Calculations on trigonal Ba3Lu2TcO9 (space group P-3m1, trigonal) with r2SCAN meta-GGA yield a hull distance of 0.0 meV atom⁻¹, a cohesion energy of 6.12 eV per atom, a total density of states (TDOS) at EF of 0.14 per eV per atom, a Sommerfeld constant without mass enhancement of 4.8 mJ/(mol K²) and a density of 7.50 g/cm³.

With PBEsol+DMFT, we obtain for monoclinic Fe3Al4 (space group C2/m, monoclinic) an electronic specific heat coefficient of 66.514 mJ/(mol K²).

Calculations on orthorhombic Hf2Cu2Ga3 (space group Cmcm, orthorhombic) with r2SCAN meta-GGA yield a hull distance of 21 meV atom⁻¹, a cohesion energy of 4.56 eV per atom, a total density of states (TDOS) at EF of 0.22 per eV per atom, a Sommerfeld constant without mass enhancement of 3.64 mJ/(mol K²), a density of 10.31 g/cm³ and a SOC-corrected formation energy of -0.410 eV per atom.

Calculations on tetragonal MnZnGa2 (space group P4/mmm, tetragonal) with r2SCAN meta-GGA yield a hull distance of 18 meV atom⁻¹, a cohesion energy of 2.72 eV per atom, a total density of states (TDOS) at EF of 0.22 per eV per atom, a Sommerfeld constant without mass enhancement of 2.04 mJ/(mol K²) and a density of 7.33 g/cm³.

With r²SCAN+U, we obtain for trigonal Ag2FeInO4 (space group P-3m1, trigonal) a phonon entropy at 50 K of 24.0 J/(mol K), a phonon entropy at 100 K of 65.6 J/(mol K), a phonon entropy at 200 K of 140.8 J/(mol K), a phonon entropy at 298 K of 201.6 J/(mol K), a phonon entropy at 600 K of 326.4 J/(mol K) and a phonon entropy at 1000 K of 424.8 J/(mol K).

Calculations on orthorhombic YMoO3 (space group Pnma, orthorhombic) with r²SCAN+U, quasi-harmonic to first order, at constant pressure, with the electrons' part, if any yield a Cp(300 K) from r2SCAN+U of 100.0 J/(mol K).

With PBEsol+DMFT, we obtain for hexagonal HfNiP (space group P-6m2, hexagonal) (+1.2% biaxial strain in the (0001) plane) an electronic specific heat coefficient of 4.443 mJ/(mol K²).

With PBEsol+DMFT, we obtain for orthorhombic HfTiV2Si4 (space group Pmmm, orthorhombic) an electronic specific heat coefficient of 16.040 mJ/(mol K²).

With PBEsol+DMFT, we obtain for monoclinic Co2Mn3 (space group C2/m, monoclinic) (remark: not the ground state) an electronic specific heat coefficient of 32.660 mJ/(mol K²).

Calculations on Ni3SnSb5 (space group P2/m) with r2SCAN meta-GGA yield a hull distance of 5 meV atom⁻¹, a cohesion energy of 3.51 eV per atom, a total density of states (TDOS) at EF of 0.36 per eV per atom, a Sommerfeld constant without mass enhancement of 7.65 mJ/(mol K²), a density of 7.93 g/cm³ and a SOC-corrected formation energy of -0.180 eV per atom.

Calculations on tetragonal Ta2Co (space group I4/mcm, tetragonal) (+3% uniaxial strain along [110]) with PBEsol+DMFT yield an electronic specific heat coefficient of 6.315 mJ/(mol K²).

Calculations on rhombohedral Ti3Mo2 (space group R-3m, rhombohedral) with r2SCAN meta-GGA yield a hull distance of 0.0 meV atom⁻¹, a cohesion energy of 5.16 eV per atom, a total density of states (TDOS) at EF of 1.16 per eV per atom, a Sommerfeld constant without mass enhancement of 13.65 mJ/(mol K²) and a density of 6.87 g/cm³. In the lab, Ti0.6Mo0.4 (alloy, Im-3m) shows a Sommerfeld coefficient of 6.1 mJ/(mol K²) (quenched, nominal composition, low-temperature specific heat).

Calculations on orthorhombic NbSb (space group Cmcm, orthorhombic) with r2SCAN meta-GGA yield a hull distance of 69 meV atom⁻¹, a cohesion energy of 4.77 eV per atom, a total density of states (TDOS) at EF of 0.44 per eV per atom, a Sommerfeld constant without mass enhancement of 2.08 mJ/(mol K²), a density of 8.65 g/cm³ and a SOC-corrected formation energy of -0.285 eV per atom.

Calculations on MnAs2 (space group Pnnm) with PBEsol+DMFT yield an electronic specific heat coefficient of 24.987 mJ/(mol K²).

With r²SCAN, quasi-harmonic to first order, at constant pressure, with the electrons' part, if any, we obtain for B2 NiAl a r2SCAN isobaric heat capacity at room temperature of 45.8 J/(mol K). Experiment gives it a heat capacity of 45.9 J/(mol K) (300 K).

With r2SCAN meta-GGA, we obtain for orthorhombic Ni2Pt3Ge (space group Cmmm, orthorhombic) a hull distance of 85 meV atom⁻¹, a cohesion energy of 5.22 eV per atom, a total density of states (TDOS) at EF of 0.69 per eV per atom, a Sommerfeld constant without mass enhancement of 9.78 mJ/(mol K²), a density of 15.63 g/cm³ and a SOC-corrected formation energy of -0.163 eV per atom.

With PBEsol+DMFT, we obtain for tetragonal YCo2P2 (space group I4/mmm, tetragonal) an electronic specific heat coefficient of 23.255 mJ/(mol K²).

With r²SCAN+rVV10, we obtain for orthorhombic NH4Al(CO3)(OH)2 (space group Pnma, orthorhombic) a molar heat capacity at constant volume at 50 K of 17 J/(mol K), a molar heat capacity at constant volume at 100 K of 52 J/(mol K), a molar heat capacity at constant volume at 200 K of 113 J/(mol K), a molar heat capacity at constant volume at 298 K of 157 J/(mol K), a molar heat capacity at constant volume at 600 K of 231 J/(mol K) and a molar heat capacity at constant volume at 1000 K of 277 J/(mol K).

With a learned potential, harmonic, at constant volume, on a structure that the potential relaxed and DFT didn't, we obtain for orthorhombic Ta3Re2B2 (space group Cmmm, orthorhombic) a harmonic phonon heat capacity at 298 K calculated with a machine-learned potential of 144.2 J/(mol K).

Calculations on hexagonal Zr4GaAlC2 (space group P-6m2, hexagonal) with r2SCAN meta-GGA yield a hull distance of 52 meV atom⁻¹, a cohesion energy of 6.34 eV per atom, a total density of states (TDOS) at EF of 0.30 per eV per atom, a Sommerfeld constant without mass enhancement of 5.60 mJ/(mol K²) and a density of 5.86 g/cm³.

With r2SCAN meta-GGA, we obtain for cubic Fe4RhAu (space group F-43m, cubic) a hull distance of 136 meV atom⁻¹, a cohesion energy of 4.56 eV per atom, a total density of states (TDOS) at EF of 0.56 per eV per atom, a Sommerfeld constant without mass enhancement of 7.92 mJ/(mol K²), a density of 11.02 g/cm³ and a SOC-corrected formation energy of 0.016 eV per atom.

With PET-MAD, harmonic, at constant volume, on a structure that the potential relaxed and DFT didn't, we obtain for orthorhombic MgHfAl (space group Cmcm, orthorhombic) a harmonic phonon heat capacity at 298 K calculated with a machine-learned potential of 69.0 J/(mol K).

Calculations on orthorhombic V13Al3 (space group Amm2, orthorhombic) with r2SCAN meta-GGA yield a hull distance of 27 meV atom⁻¹, a cohesion energy of 4.65 eV per atom, a total density of states (TDOS) at EF of 0.76 per eV per atom, a Sommerfeld constant without mass enhancement of 28.8 mJ/(mol K²) and a density of 5.50 g/cm³.

Calculations on B0.45Si0.32Zr0.23O1.291N0.323 glass with r²SCAN+rVV10 (remark: a learned potential made the glass) yield a phonon contribution to the entropy at room temperature of 1.67 k_B per atom and a zero-point energy of 108 meV atom⁻¹.

Calculations on the (10-10) surface of Sc4RuZnGa2 (space group R-3m) (4.0 Å film) with PBEsol+DMFT yield an electronic specific heat coefficient of 19.704 mJ/(mol K²).

Calculations on monoclinic V2FeGe (space group P2_1/m, monoclinic) with r2SCAN meta-GGA yield a hull distance of 69 meV atom⁻¹, a cohesion energy of 4.72 eV per atom, a total density of states (TDOS) at EF of 0.51 per eV per atom, a Sommerfeld constant without mass enhancement of 4.80 mJ/(mol K²) and a density of 7.37 g/cm³.

Calculations on orthorhombic CoSe2 (space group Pnnm) with PBEsol+DMFT yield an electronic specific heat coefficient of 11.739 mJ/(mol K²). When CoSe2 (Pa-3) is measured, the Sommerfeld coefficient is 18 mJ/(mol K²) (from the heat capacity, on a single crystal).

Calculations on tetragonal ScNbGe (space group I4/mmm, tetragonal) with r2SCAN meta-GGA yield a hull distance of 20 meV atom⁻¹, a cohesion energy of 5.48 eV per atom, a total density of states (TDOS) at EF of 0.74 per eV per atom, a Sommerfeld constant without mass enhancement of 5.22 mJ/(mol K²) and a density of 6.18 g/cm³.

Calculations on orthorhombic Cm3AsSe2 (space group Immm, orthorhombic) with r²SCAN+rVV10 yield a hull distance of 0.0 meV atom⁻¹, a cohesion energy of 5.35 eV per atom, a total density of states (TDOS) at EF of 0.47 per eV per atom, a Sommerfeld constant without mass enhancement of 1.35 ×10⁻⁴ k_B/K per atom, a density of 10.7 g/cm³ and a total magnetic moment of 0.00 μB per formula unit.

With PBEsol+DMFT, we obtain for tetragonal LaCo5Al2 (space group I4/mmm, tetragonal) an electronic specific heat coefficient of 70.536 mJ/(mol K²).

With r2SCAN meta-GGA, we obtain for tetragonal MgWNi14 (space group P4/mmm, tetragonal) a hull distance of 36 meV atom⁻¹, a cohesion energy of 4.69 eV per atom, a total density of states (TDOS) at EF of 0.92 per eV per atom, a Sommerfeld constant without mass enhancement of 34.9 mJ/(mol K²), a density of 9.66 g/cm³ and a SOC-corrected formation energy of -0.013 eV per atom.

Calculations on pyrite-type MgSe2 (space group Pa-3, cubic) with DFT-LDA yield a lowest zone-center optical phonon frequency (negative if imaginary) of 71.48 cm^-1, an αV/3 (300 K) of 11.59 ppm/°C, a mode-averaged Grüneisen parameter at room temperature of 1.148, a constant-pressure heat capacity at room temperature of 70.74 J/(mol K) and an absolute entropy at 298.15 K of 100.32 J/(mol K).